{"formula": "WTe2", "sg": "Pmn21", "case": "sheet, 1 layer", "xc": "r2SCAN", "work function [eV]": 4.49, "measured": "WTe2 (Pmn21): work function = 4.9 eV ((001) face, laser ARPES)"}